| formula | symmetry | case | theory | remark | result | experimental value |
|---|---|---|---|---|---|---|
| half-Heusler LiCdSb | - | - | r²SCAN+rVV10 | - | ρ$_{calc}$ 5.57 g/cm3; cohesive energy of the solid 2.29 eV atom⁻¹ | - |
| InZr$_{2}$F$_{9}$ | P-3m1, No. 164 | - | DFT-PBE | - | net magnetization 0.00 μ_B/atom | - |
| matlockite-type EuIF | - | - | DFT-r2SCAN | - | ΔE$_{f}$ -3.04 eV atom⁻¹ | - |
| L12 Pt$_{3}$In | Pm-3m, No. 221 | -1% isotropic strain within the (001) plane | DFT-PBEsol | - | ρ(300 K) 19.5 micro-ohm cm | - |
| HgCd(SCN)$_{4}$ | I222, No. 23 | - | DFT-r2SCAN | - | ΔE$_{f}$ 0.19 eV atom⁻¹ | - |
| double perovskite Ba2YBiO6 | Fm-3m | - | DFT-r2SCAN | - | ΔE$_{f}$ -2.67 eV atom⁻¹ | - |
| BaSrS2 | R-3m | - | HSEsol | - | cell volume per atom 29.2 Å^3/atom | - |
| CaTaVO$_{6}$ | Cm, No. 8 | - | r²SCAN+rVV10 | - | ρ$_{calc}$ 5.31 g/cm3; formation energy ΔE$_{cp}$ relative to the most competing phases 41 meV atom⁻¹; cohesive energy of the solid 6.67 eV atom⁻¹ | - |
| NbMnNi2Sb2 | P-4m2 | - | r²SCAN+rVV10 | - | net magnetization 0.88 μ_B/atom | - |
| Sr | Fm-3m, No. 225 | - | vdW-DF2 | - | single-crystal elastic constant C11 18.04 GPa; single-crystal elastic constant C12 19.48 GPa; single-crystal elastic constant C44 15.78 GPa | C11 = 17 GPa (from measured phonon spectra), C12 = 9.9 GPa (single crystal, 298 K), C44 = 9.9 GPa (from measured phonon spectra) |
| CaFeO$_{3}$ | R-3c, No. 167 | - | r²SCAN+U | - | ρ$_{calc}$ 4.46 g/cm3; total DOS at the Fermi energy 0.11 per eV per atom | - |
| ZnTe | F-43m, No. 216 | under uniaxial strain of +2% in the [111] direction | DFT-PBEsol | - | m$_{h}$* (harmonic average over directions) 0.183 mₑ; isotropic shear modulus μ (Hill approximation) 24.01 GPa; Hill-averaged Young's modulus 61.90 GPa; strain energy 2.158 meV atom⁻¹; Poisson's ratio (Voigt–Reuss–Hill average) 0.289 | unstrained ZnTe (F-43m): shear modulus = 23.5 GPa, Young's modulus = 61.1 GPa, Poisson's ratio = 0.31; unstrained ZnTe (zincblende, F-43m): hole mass = 0.6 m_e |
| Cu$_{2}$HgHfTe$_{4}$ | P-42m, No. 111 | - | HSEsol | - | theoretical band-gap energy 1.52 eV | - |
| MnF3 | C2/c | - | r²SCAN+U+rVV10 | - | ρ$_{calc}$ 3.87 g/cm3; formation energy ΔE$_{cp}$ relative to the most competing phases -104 meV atom⁻¹ | density = 3.701 g/cm³ (monoclinic, VF3 type, powder, 291 K, X-ray diffraction) |
| Li$_{2}$CdGeSe$_{4}$ | I-42m, No. 121 | - | DD-RSH-CAM with spin-orbit coupling | - | theoretical band-gap energy 2.88 eV | Li2CdGeSe4 (Pna21): band gap = 2.5 eV (powder, diffuse reflectance) |
| AgMgScI$_{6}$ | R3, No. 146 | - | r²SCAN+rVV10 | - | ΔE$_{f}$ -1.09 eV atom⁻¹ | - |
| LiAl$_{3}$ | Pm-3m, No. 221 | lattice parameters set to RhAl$_{3}$ values | DFT-PBE | - | density of electronic states g(E) within roughly 0.2 eV on either side of the Fermi level 0.297 states/eV per atom; mean carrier speed at the Fermi energy 11.94 10⁵ m/s | - |
| AuAlGa | F-43m, No. 216 | superlattice period 1 + 1 | PET-OMAD-S (machine-learned potential) | - | ΔE$_{f}$ -0.34 eV atom⁻¹ | - |
| CaZn2P2 | P-3m1 | - | DFT-PBEsol | - | average electron effective mass 0.32 mₑ | - |
| HfTaC$_{2}$ | P4/mmm, No. 123 | superlattice period 1 + 1 | DFT-PBEsol | - | θ$_{D}$ from the mean sound velocity 584.3 K | - |
| Ti6InPbN | P4mm | - | DFT (LDA) | - | ρ$_{calc}$ 7.48 g/cm3; total DOS at the Fermi energy 1.19 per eV per atom | - |
| BeSiN$_{2}$ | R3m, No. 160 | - | DFT-r2SCAN | - | theoretical direct band gap 3.78 eV | - |
| Sc$_{2}$Ti$_{2}$O$_{7}$ | C2/m, No. 12 | - | DFT-PBEsol | - | ε(0) 15.9 | - |
| Li$_{2}$TiWO$_{6}$ | Pc, No. 7 | - | DFT-r2SCAN | - | net magnetization 0.00 μ_B/atom | - |
| NaInSe$_{2}$ | R-3m, No. 166 | - | DFT-r2SCAN | - | ρ$_{calc}$ 5.10 g/cm3; formation energy ΔE$_{cp}$ relative to the most competing phases -45 meV atom⁻¹; cohesive energy of the solid 3.14 eV atom⁻¹ | - |
| Ba$_{2}$Pb | Pnma, No. 62 | - | DFT-PBE | - | net magnetization 0.00 μ_B/atom | - |
| LiReO$_{4}$ | F-43m, No. 216 | - | DFT-r2SCAN | - | cell volume per atom 25.0 Å^3/atom | LiReO4 (P-1): volume = 14.47 Å³/atom (diffraction) |
| YFe$_{2}$Si$_{2}$(100) | I4/mmm, No. 139 | d$_{slab}$ = 7.8 Å | DFT-PBEsol | doubtful | density of electronic states g(E) within roughly 0.2 eV on either side of the Fermi level 1.261 states/eV per atom | - |
| wurtzite ZnS | P6$_{3}$mc, No. 186 | under biaxial strain of +2.25% in the (0001) plane, other dimensions fixed | PET-OMat-S (machine-learned potential) | without LO-TO splitting | maximum zone-center phonon frequency (no LO-TO splitting) 308 cm-1 | unstrained ZnS (F-43m): highest zone-centre phonon = 277 cm⁻¹ (Raman scattering at room temperature) |
| wurtzite-derived β-CuGaO$_{2}$ | - | - | r²SCAN+rVV10 with independent particles and HSE06's gap, where absorption reaches 1 per μm | by direct transitions alone, 0.20 eV above the indirect gap | photon energy at α = 1 × 10⁴ cm⁻¹ 1.63 eV | - |
| HgF2 | Pnma | - | DFT-PBE | - | ρ$_{calc}$ 8.91 g/cm3; formation energy ΔE$_{cp}$ relative to the most competing phases 40 meV atom⁻¹; cohesive energy of the solid 2.20 eV atom⁻¹ | HgF2 (Fm-3m): cohesive energy = 2.25 eV per atom (heats of formation) |
| BeZnS$_{2}$ | P3m1, No. 156 | under uniaxial strain of +1% in the [0001] direction | DFT-PBEsol | - | polycrystalline P-wave velocity 6.457 km/s; polycrystalline transverse sound velocity 3.610 km/s; θ$_{D}$ from the mean sound velocity 467.7 K | - |